Computed values

Task: estimate the r2SCAN with HSE06 band edges result for F-site O (O_F) in yttrium fluoroselenide (P21/m) (atomic position 2e: 0.55, 0.25, 0.04).
Answer: acceptor ionization energy (0/-1) 0.04 eV and (0/-1) charge transition level below the CBM 3.01 eV

Task: estimate the r2SCAN+rVV10 result for Rb6Au2H3Br (C2/m).
Answer: electron density-of-states effective mass 0.77 m₀, N_C (300 K) 1.7e+19 cm⁻³, energy separation between the two lowest conduction bands 1.11 eV, m_h* 3.0 m₀, hole DOS mass m_dh 3.1 m₀ and effective DOS N_v (T = 300 K) 1.4e+20 cm⁻³

Task: estimate the an estimate of Ce³⁺'s light (r2SCAN+U ΔSCF and a learned potential's force constants) result for pseudowollastonite-type SrGeO3 (C2/c).
Answer: estimated Ce³⁺ Stokes shift 0.41 eV and estimated bandwidth of each component of the Ce³⁺ emission doublet at 300 K 253 meV

Q: What does MACE-MPA-0 (machine-learned potential) give for Cd5Zn3Se4Te4 (R3m)?
A: The enthalpy of formation is -0.53 eV atom⁻¹.

Q: What does GGA-PBEsol give for Be2CuGaSe4 (I-42m)?
A: The enthalpy of formation is -0.61 eV atom⁻¹.

Task: estimate the HISS result for FeSb2 (I4/mcm) (remark: doubtful; without LO-TO splitting).
Answer: top zone-centre optical mode 157 cm-1
As measured, FeSb2 (orthorhombic Pnnm) has a highest zone-centre phonon of 269 cm⁻¹ (single crystal, 295 K, polarized infrared reflectance).

Q: What does r²SCAN give for Cu3GaS4 (I-42m)?
A: The lowest principal plasma energy is 3.61 eV, the E_p,mid/E_p,max of the three principal plasma energies is 1, the flat-surface solar absorptance is 51 %, the luminous transmittance in daylight (10 nm film) is 91 %, the plasmonic quality factor −ε_1/ε_2 at 633 nm is 0.00 and the R(633 nm) is 14 %.

Q: What does HSE06 with spin–orbit coupling give for BiSbTe3 (P2/m)?
A: The average electron effective mass is 0.15 m₀.